Q: What does r²SCAN give for lanthanum orthotantalate (No. 14)?
A: The stiffness coefficient c44 is 124 GPa, the stiffness coefficient c55 is 61.0 GPa, the stiffness coefficient c66 is 122 GPa, the stiffness coefficient c15 is 61.7 GPa, the stiffness coefficient c25 is -4.0 GPa and the stiffness coefficient c35 is 49.1 GPa.

Task: estimate the r2SCAN+U result for NaLiCoO3 (No. 15).
Answer: net spin moment 0.0 μB/atom

Task: estimate the r2SCAN+U result for Mn16GeSi15O48 (No. 1).
Answer: shear elastic modulus 50 GPa and Young's modulus (Y) 126 GPa

Q: What does r²SCAN give for V2WCr3 (Cmmm)?
A: The net spin moment is 0.2 μB/atom.

Q: What does HSE give for tungsten monocarbide (No. 194)?
A: The calculated E_g is 0.0 eV.
Experiment gives WC (P-6m2) a band gap of 0 eV (a metal, no gap).

Q: What does r²SCAN give for Pd13Al2 (No. 12) (remark: the magnetic order is undecided)?
A: The maximum on-site magnetic moment is 0.08 Bohr magnetons, the magnetization is 0.03 T, the absolute value of the spin polarization at E_F is 14 % and the energy change from FM to the most stable non-FM ordering is 0.0 meV per magnetic atom.

Q: What does r²SCAN give for TiNbMn (I4mm)?
A: The absorption cross section per particle volume (C_abs/V) for a small sphere immersed in water, 400 to 700 nm is 7.9 μm²/μm³ and the absorption cross section per particle volume (C_abs/V) for a small sphere immersed in water, 700 to 1350 nm is 3.8 μm²/μm³.

Q: What does HISS give for Ga3B4P7 (No. 119) (-3% biaxial strain in the (100) plane, other dimensions held)?
A: The calculated E_g is 0.9 eV.

Q: What does r²SCAN give for wurtzite magnesium telluride (No. 186) (+3% biaxial strain in the (0001) plane)?
A: The volume per atom is 35 Å^3/atom.
As measured, unstrained MgTe (P63mc) has a volume of 33.00 Å³/atom (diffraction).

Task: estimate the r2SCAN+U+rVV10 result for vacancy-ordered double perovskite Cs2CrI6.
Answer: principal EFG component V_zz at the Cs site 0.00 ×10²¹ V/m², principal EFG component V_zz at the Cr site -0.03 ×10²¹ V/m², principal EFG component V_zz at the I site 24.0 ×10²¹ V/m², EFG asymmetry (I) 0.00, magnitude of e²qQ/h at the I site 400 MHz and highest I NQR frequency 120 MHz

Task: estimate the r2SCAN+U result for K2NpTaO6 (No. 225).
Answer: heat of formation -3.0 eV/atom

Q: What does HSE give for Mg4ZnO5 (No. 63)?
A: The calculated smallest direct gap is 5.61 eV, the density is 4.30 g/cc and the energy relative to competing phases is 24 meV atom⁻¹.

Q: What does r2SCAN+rVV10 shifted to the HSE06 gap give for SrCuSbTe3 (P21/m)?
A: The 589 nm refractive index along an indicatrix axis inclined at 26° to a is 4.24, the index of refraction for b-polarized light (589 nm) is 4.49 and the refractive index at 589 nm at 38° to the c axis is 5.16.

Q: What does r²SCAN give for BaCuTiS3 (Cmcm) (at 300 K)?
A: The phonon thermal conductivity in the a direction inside one 100 nm grain is 3.0 W/mK, the b-axis κ_ph within one 100 nm crystallite is 1.8 W/mK and the lattice contribution to the thermal conductivity along c within one grain of size 100 nm is 2.4 W/mK.

Task: estimate the r²SCAN result for Sc2Ni5As3 (No. 36).
Answer: Ni–As nearest-neighbor distance 2.28 angstrom, Sc–As nearest-neighbor distance 2.72 angstrom and Sc–Ni nearest-neighbor distance 2.73 angstrom

Q: What does GW (G0W0 from r2SCAN) give for CsNa2BO3 (Pmmn)?
A: The calculated smallest direct gap is 6.72 eV, the Z(VBM) is 0.79, the renormalisation factor Z at the conduction-band minimum is 0.87, the calculated band gap in the presence of spin-orbit coupling is 6.64 eV and the calculated E_g^dir (with SOC) is 6.72 eV.

Task: estimate the r²SCAN result for IrAsTe (No. 14).
Answer: heat of formation -0.5 eV/atom

Task: estimate the GGA-PBEsol result for Ag2HgGeS3Te (No. 8).
Answer: volume per atom 24 Å^3/atom

Task: estimate the r²SCAN result for Tl3NbS4 (No. 217).
Answer: heat of formation -0.8 eV/atom

Task: estimate the r2SCAN+U and HSE06 result for Mg14NiMnO16 (Pmmm).
Answer: high-frequency relative permittivity 3.23, ionic dielectric constant 7.11, index of refraction (n) 1.80, birefringence 0.037, reflectance in the transparent region below the gap 0.081 and clamped-ion polarisability 30.6 Å³ per formula unit

Q: What does HSE give for ZnMn11O16 (C222)?
A: The magnitude of the largest Mn magnetic moment within atomic spheres is 4.06 Bohr magnetons.

Q: What does r²SCAN give for ScZr3Mo8 (R3m)?
A: The R(450 nm) is 62 %, the R(550 nm) is 66 %, the R(633 nm) is 65 % and the R(650 nm) is 65 %.

Task: estimate the HSE result for Ag4Br5F2 (No. 12).
Answer: calculated E_g 0.0 eV

Q: What does r²SCAN give for MgMoPd6 (No. 123)?
A: The average atomic basin volume of magnesium from Bader analysis is 5.5 Å^3, the average atomic basin volume of molybdenum from Bader analysis is 13.3 Å^3 and the average atomic basin volume of palladium from Bader analysis is 16.9 Å^3.